Calculated properties

alpha-germanium(II) sulfide, H interstitial | the study of a defect (r²SCAN+rVV10, against HSE06's band edges) | ΔHf of the defect at EF = E_VBM + Eg/2 in its most favorable growth limit: 1.34 eV
Pd8PtCu2 [C2/m] | DFT-r2SCAN | EFG Vzz (Cu): 0.44 ×10²¹ V/m² | ηQ(Cu): 0.00 | magnitude of e²qQ/h at the Cu site: 2.32 MHz | maximum copper nuclear quadrupole resonance (NQR) frequency: 1.16 MHz
In4SbAsP2 [I-4], (110) surface | r²SCAN+rVV10 | surface energy: 0.71 J m⁻²
Tl2Hg3Te4 [C2/c] | AM05 | calculated bandgap energy: 0.51 eV; vs measured: optical gap = 0.9 eV (at an unstated temperature)
KLi2PbF8 [P-1] | DFT-r2SCAN | spontaneous magnetization: 0.068 T
Cu3Au-type Mn3Ge, (111) biaxial strain, ε = +0.8% | WC | magnetic moment per atom: 1.77 μB per atom; vs measured: unstrained Mn3Ge (D0_22, I4/mmm): saturation moment per atom = 0.23 μB (298 K, composition Mn3.4Ge)
Hf2TaB6 [P6/mmm] | DFT-HSE06 | mean density of states in a window of roughly ±0.2 eV centred on EF: 0.151 states/eV per atom
non-crystalline As-Se-Te (34 at.% Se and 16 at.% Te, balance As) | r²SCAN+rVV10 (remark: a learned potential made the glass; this method failed its lab check; its conductivities tend to be low) | Allen-Feldman thermal conductivity at 600 K: 0.144 W/m·K